- AgAlSnS4 in I-4: DFT (r2SCAN) volume per atom 24 A^3/atom
- hexagonal Ga6 Ir4 Y1 in #187: DFT (r2SCAN) volume per atom 16 A^3/atom
- rhombohedral Ac1 H8 Li1 Mn2 in #148: DFT (r2SCAN) volume per atom 10 A^3/atom
- monoclinic Mo1 Se1 in #12: r2SCAN+rVV10 volume per atom 19 A^3/atom
- orthorhombic Be1 La2 O4 in #62: HSEsol volume per atom 15 A^3/atom
- rutile TiO2 in #136: DFT (PBEsol) volume per atom 10 A^3/atom; vs observed: volume 10.39 Å³/atom (300 K, diffraction)
- Ga7AlTeSe7 in P3m1, +1% uniaxial strain along [1-100]: r2SCAN+D3(BJ) volume per atom 25 A^3/atom
- tetragonal Ca2 In1 Ir1 N1 in #123: r2SCAN+SOC volume per atom 20 A^3/atom
- monoclinic As1 Cd1 I1 in #11, -3% biaxial strain in the (001) plane: r2SCAN+D3(BJ) volume per atom 33 A^3/atom
- tetragonal Ga7 Rh1 Sr2 in #115: DFT (r2SCAN) volume per atom 20 A^3/atom
- trigonal Cs1 In1 Mo2 O8 in #164: DFT (r2SCAN) volume per atom 20 A^3/atom
- tetragonal Ga1 Ir2 Ni4 Si1 in #115: DFT (r2SCAN) volume per atom 12 A^3/atom